Calculations on BaLa2HfO6 (R3) (on the lattice of SrLa2HfO6) with HSE06+BSE (remark: doubtful) yield a binding energy of the lowest zero-momentum exciton of 0.676 eV, an E_opt (first bright exciton) of 5.312 eV and a n at 589 nm including e–h interaction of 2.136.

With HSE06+BSE, we obtain for LaTlF4 (P4/mmm, tetragonal) (remark: doubtful) a binding energy of the lowest zero-momentum exciton of 1.013 eV, an E_opt (first bright exciton) of 4.370 eV and a n at 589 nm including e–h interaction of 1.914.

With HSE06+BSE, we obtain for C6H5N3OS (P2_1, monoclinic) (at a pressure of 6 GPa) a binding energy of the lowest zero-momentum exciton of 1.732 eV and an E_opt (first bright exciton) of 2.554 eV.

Calculations on NbAlO4 (Cmcm, orthorhombic) with G0W0+BSE yield a binding energy of the lowest zero-momentum exciton of 0.830 eV and a n at 589 nm including e–h interaction of 1.981.

With HSE06+BSE, we obtain for InTlCl6 (C2, monoclinic) ((001) biaxial strain, ε = -3.6%) a binding energy of the lowest zero-momentum exciton of 1.268 eV, an E_opt (first bright exciton) of 2.835 eV and a n at 589 nm including e–h interaction of 2.066.

With HSE06+BSE, we obtain for CBr3F3Ge (C2/m, monoclinic) (at a pressure of 3 GPa) a binding energy of the lowest zero-momentum exciton of 1.440 eV, an E_opt (first bright exciton) of 3.562 eV and a n at 589 nm including e–h interaction of 1.905.

Calculations on NbInO4 (Cmcm, orthorhombic) with HSE06+BSE yield a binding energy of the lowest zero-momentum exciton of 0.666 eV and a n at 589 nm including e–h interaction of 2.026.

With HSE06+BSE, we obtain for AlBN2 (Pmc2_1, orthorhombic) a binding energy of the lowest zero-momentum exciton of 0.425 eV, an E_opt (first bright exciton) of 5.617 eV and a n at 589 nm including e–h interaction of 2.247.

Calculations on TiAg3F7 (R3m, rhombohedral) (+2% strain applied along the [11-20] axis) with HSE06+BSE yield a binding energy of the lowest zero-momentum exciton of 1.074 eV and an E_opt (first bright exciton) of 2.438 eV.

Calculations on SO2 (Aea2, orthorhombic) with G0W0+BSE yield a binding energy of the lowest zero-momentum exciton of 4.112 eV, an E_opt (first bright exciton) of 3.534 eV and a n at 589 nm including e–h interaction of 1.516. In the lab, SO2 (Aea2) shows a refractive index of 1.48 (film, at 670 nm, 85 K, two-angle laser interferometry).

With HSE06+BSE, we obtain for RbHSO3 (P-1, triclinic) a binding energy of the lowest zero-momentum exciton of 2.272 eV, an E_opt (first bright exciton) of 4.402 eV and a n at 589 nm including e–h interaction of 1.678.

Calculations on Sr2CN2F2 (P-3m1, trigonal) with HSE06+BSE yield a binding energy of the lowest zero-momentum exciton of 1.490 eV and a n at 589 nm including e–h interaction of 1.642.

With HSE06+BSE, we obtain for Sn3AsO4F3 (R3, rhombohedral) a binding energy of the lowest zero-momentum exciton of 0.860 eV, an E_opt (first bright exciton) of 3.862 eV and a n at 589 nm including e–h interaction of 2.102.

With G0W0+BSE, we obtain for C3H12InN (R3m, rhombohedral) (at a pressure of 3 GPa) a binding energy of the lowest zero-momentum exciton of 1.473 eV, an E_opt (first bright exciton) of 5.697 eV and a n at 589 nm including e–h interaction of 1.757.

Calculations on AlKSiO4 (I-4, tetragonal) (+3.6% biaxial strain in (110), no Poisson relaxation) with HSE06+BSE yield a binding energy of the lowest zero-momentum exciton of 1.107 eV and a n at 589 nm including e–h interaction of 1.576. As measured, unstrained AlKSiO4 (kalsilite, P63) has a refractive index of 1.54 (at 589 nm, single listed value).

With HSE06+BSE, we obtain for Sc2AsPO6 (R3m, rhombohedral) a binding energy of the lowest zero-momentum exciton of 0.987 eV, an E_opt (first bright exciton) of 4.051 eV and a n at 589 nm including e–h interaction of 2.059.